Measured properties

As measured, Fe3O4 (H1_1 (spinel type), Fd-3m, 56 atoms per cell, diffraction) is found to have a unit-cell volume of 596.9 Å³.
As measured, C6H7O3F (P212121, 68 atoms per cell, 150 K, diffraction) is found to have a unit-cell volume of 595.4 Å³.
BaFe2As2 (I4/mmm, 10 atoms per cell, powder XRD) was studied experimentally, and its unit-cell volume equals 204.6 Å³.
Ce5Mg41 (I4/m, 92 atoms per cell, diffraction) was studied experimentally, and its unit-cell volume equals 2278 Å³.
As measured, Pr2AlCo2 (C2/c, Z = 4, diffraction) is found to have a unit-cell volume of 405.3 Å³.
TiFe (Pm-3m, 2 atoms per cell) was studied experimentally, and its unit-cell volume equals 26.43 Å³.
C12H8FeN2 (P21/m, 46 atoms per cell, 120 K, diffraction) was studied experimentally, and its unit-cell volume equals 475.5 Å³.
GdPt (Pnma, Z = 4, polycrystal, diffraction) was studied experimentally, and its unit-cell volume equals 178.3 Å³.